## Hf2MoC3 (P-3m1), dilute Co solute
LDA results
heat of solution of Co: 1.41 eV
heat of solution of Co at saturation: 1.57 eV
change of volume by one atom of Co: 8.3 Å³

## Cs2Mg2Po3 (C2/m)
r2SCAN+rVV10 results
electrons per atom (filled shells, Cs 5p): 6.0
band centre from the valence band top (filled shells, Cs 5p): -9.01 eV
electrons per atom (filled shells, Po 6p): 5.3
band centre from the valence band top (filled shells, Po 6p): -1.73 eV

## Y3InO(110) surface (Pm-3m), terminated by 2 Y over YInO
r²SCAN results
work function: 2.93 eV

## InSiP3 (Pnma)
HSE06 + SOC results
undoped Seebeck coefficient with scattering by density of states (600 K): 93 μV/K
undoped Seebeck coefficient with scattering by density of states (900 K): 146 μV/K

## Cs4AgI3 (Cmmm), at 8 GPa
r²SCAN results
lowest optical phonon at the zone centre (negative if imaginary): -46.60 cm⁻¹

## Zr7Ta8ZnC16 (P-1)
r²SCAN results
magnetic moment: 0.00 μB/atom

## cubic BaTiO3, Ba 3d core-level photoemission, reference: barium, in space group 229
r²SCAN results
binding energy from the valence band top: 777.02 eV
binding energy shift: -3.48 eV
initial state part of the shift: -5.17 eV
screening part of the shift: 1.68 eV

## walstromite (BaCa2Si3O9), at 600 K
r²SCAN results
frequency below which heat is carried in 100 nm grains (50%): 60 cm-1
frequency below which heat is carried in 100 nm grains (90%): 322 cm-1

## Ta11Ru (Immm)
r²SCAN results
field gradient Vzz (Ru): -0.61 ×10²¹ V/m²
field gradient's asymmetry (Ru): 0.53
quadrupole coupling size (Ru): 6.77 MHz
highest NQR line (Ru): 1.93 MHz

## NbVO5 (Pmn21)
r²SCAN results
magnetic moment: 0.00 μB/atom

## galena (PbS)
vdW-DF2 results
calculated least direct gap: 0.78 eV
measured: smallest direct gap 0.41 eV (rocksalt, 300 K, direct)

## c-Zr3N4
r²SCAN results
hydrostatic bulk modulus: 194 GPa
measured: bulk modulus 213 GPa (equation of state)

## LiMo2O4 (C2/c)
r2SCAN+U results
electron effective mass: 15.00 m_e

## InAlN2 (Pmc21), Al vacancy
HSE06 results
remark: further charges may be stable
transition level above valence band (+3/+1): 0.81 eV
transition level below conduction band (+3/+1): 1.69 eV
transition level above valence band (+1/-2): 1.80 eV
transition level below conduction band (+1/-2): 0.70 eV
transition level above valence band (-2/-3): 2.19 eV
transition level below conduction band (-2/-3): 0.32 eV

## CoAuTe4 (P2/m)
HSE06 results
calculated band gap: 0.00 eV

## Y4Al4O11 (P1)
HSE06 results
calculated least direct gap: 3.01 eV
calculated band gap with spin-orbit coupling: 2.77 eV

## BiMnO4 (Cmcm)
r2SCAN+U shifted to the HSE06 gap results
calculated onset above band gap: 0.19 eV
direct absorption at 589 nm: 0.00 per μm
efficiency of an ideal solar cell 0.5 μm thick by direct absorption: 11.6 %

## C8H5NO (P2_1/c)
r2SCAN+rVV10 shifted to the HSE06 gap results
refractive index at long wavelengths: 1.85
electronic permittivity: 3.42
refractive index at 589 nm: 1.91
birefringence at long wavelengths: 0.591
birefringence at 589 nm: 0.666
Abbe number: 17

## BaZrO3 (R-3c), oxygen vacancy
DD-RSH-CAM results
remark: further charges may be stable
transition level above valence band (+2/+1): 3.95 eV
transition level below conduction band (+2/+1): 1.88 eV
transition level above valence band (+1/0): 4.97 eV
transition level below conduction band (+1/0): 0.86 eV

## Ba2Cu4SnGe3 (P-4m2)
r²SCAN results
formation energy: -0.30 eV/atom

## PrCuO2 (P63/mmc)
r²SCAN results
shear modulus: 27 GPa
Young's modulus: 75 GPa

## Mg4Rh3Cu(100) surface (I4/mmm), terminated by Mg4Rh3Cu over Mg4Rh3Cu
r²SCAN results
surface energy: 1.56 J/m2

## HfNbCu (P4/nmm)
r²SCAN results
volume: 17.1 Å³/atom

## Cs2SrOsO6 (Fm-3m)
GGA-PBEsol results
lowest optical phonon at the zone centre (negative if imaginary): 82.06 cm⁻¹